DFT results

Compound	Symmetry	lab value	Method	Result
Co$_2$GaHg$_3$Ni$_2$	Fmmm	-	MACE-MPA-0 (machine-learned potential)	θ$_D$ from elastic constants 220.3 K
B2 SbY	-	SbY (Fm-3m): volume 29.28 Å³/atom (diffraction)	PET-MAD-S 1.6 (machine-learned potential)	atomic volume 27.6 A^3/atom